First-principles data

SmCo2In (Pmma) by r²SCAN => states at Fermi level 0.63 per eV per atom, unenhanced Sommerfeld coefficient 5.92 mJ/(mol K²), density 8.49 g/cm³, net moment without 4f moments 0.00 μB per formula unit
La2ScCu (P4mm) by r²SCAN => energy above hull 94 meV/atom, cohesive energy 3.99 eV/atom, states at Fermi level 1.10 per eV per atom, unenhanced Sommerfeld coefficient 10.36 mJ/(mol K²), density 5.95 g/cm³
ScNiSi (Pnma) by r²SCAN => vibrational entropy (50 K) 3.6 J/(mol K), vibrational entropy (100 K) 18.6 J/(mol K), vibrational entropy (200 K) 51.9 J/(mol K), vibrational entropy (298 K) 77.1 J/(mol K), vibrational entropy (600 K) 126.3 J/(mol K), vibrational entropy (1000 K) 163.8 J/(mol K)
amorphous Zr0.5Bi0.4Ti0.1Ox by r2SCAN+rVV10 (remark: a learned potential made the glass) => vibrational entropy at 300 K 2.71 k_B per atom, zero-point energy 61.2 meV/atom
Zr4NiIr (I422) by r²SCAN => energy above hull 18 meV/atom, cohesive energy 6.27 eV/atom, states at Fermi level 1.20 per eV per atom, unenhanced Sommerfeld coefficient 16.98 mJ/(mol K²), density 8.86 g/cm³, formation energy with spin-orbit coupling -0.518 eV/atom
Y2NCl3 (Pbcn) by r²SCAN => vibrational entropy (50 K) 18.0 J/(mol K), vibrational entropy (100 K) 59.4 J/(mol K), vibrational entropy (200 K) 130.2 J/(mol K), vibrational entropy (298 K) 181.2 J/(mol K), vibrational entropy (600 K) 279.0 J/(mol K), vibrational entropy (1000 K) 354.0 J/(mol K)
barringerite (diiron phosphide) (Fe2P) by r²SCAN => energy above hull 19 meV/atom, cohesive energy 4.54 eV/atom, states at Fermi level 0.45 per eV per atom, unenhanced Sommerfeld coefficient 3.15 mJ/(mol K²), density 7.21 g/cm³ [experiment: density 6.8 g/cm³ (hexagonal, 298 K)]
CaZn5 (P6/mmm) by r²SCAN => energy above hull 0.0 meV/atom, cohesive energy 1.84 eV/atom, states at Fermi level 0.31 per eV per atom, unenhanced Sommerfeld coefficient 4.32 mJ/(mol K²), density 5.97 g/cm³
(110)-oriented TiV2Mo surface (F-43m), 4.3 Å thick film by PBEsol+DMFT => electronic heat capacity coefficient γ 24.592 mJ/(mol K²)
NiCo3F8 (P1) by r2SCAN+U => isochoric heat capacity (50 K) 52 J/(mol K), isochoric heat capacity (100 K) 132 J/(mol K), isochoric heat capacity (200 K) 222 J/(mol K), isochoric heat capacity (298 K) 257 J/(mol K), isochoric heat capacity (600 K) 288 J/(mol K), isochoric heat capacity (1000 K) 295 J/(mol K)
MnCo3Ni4Al8 (I4/mmm) by PBEsol+DMFT => electronic heat capacity coefficient γ 26.40 mJ/(mol K²)
LaCoSn2 (Pnma) by r²SCAN => energy above hull 59 meV/atom, cohesive energy 4.28 eV/atom, states at Fermi level 0.24 per eV per atom, unenhanced Sommerfeld coefficient 2.24 mJ/(mol K²), density 7.42 g/cm³, formation energy with spin-orbit coupling -0.488 eV/atom
Co3Be2Ge2 (R-3m) by a learned potential, harmonic, on a structure that the potential relaxed and DFT didn't => ratio of the lowest phonon gap's upper edge to its lower (1 if there is no gap) by a learned potential 1.06, zero-point energy by a learned potential 50.0 meV per atom, vibrational entropy at 298 K by a learned potential 163.8 J/(mol K)
A15 Nb3Si by r2SCAN+DMFT at 600 K with a fixed double counting, paramagnetic => paramagnet's gap by DMFT 0.0 eV, mass enhancement by DMFT 1.10, electronic heat capacity coefficient γ by DMFT, per formula unit 11.2 mJ/(mol K²), largest instantaneous local moment along one axis by DMFT 1.71 μB, paramagnet's largest lasting local moment along one axis by DMFT 0.11 μB [experiment: band gap 0 eV (a metal, no gap), Sommerfeld coefficient 24 mJ/(mol K²) (A15)]
Sc4PdIn3 (P4/mmm) by r²SCAN => energy above hull 38 meV/atom, cohesive energy 4.06 eV/atom, states at Fermi level 0.62 per eV per atom, unenhanced Sommerfeld coefficient 11.68 mJ/(mol K²), density 6.15 g/cm³
NbAuAl (I4mm) by PBEsol+DMFT => electronic heat capacity coefficient γ 5.358 mJ/(mol K²)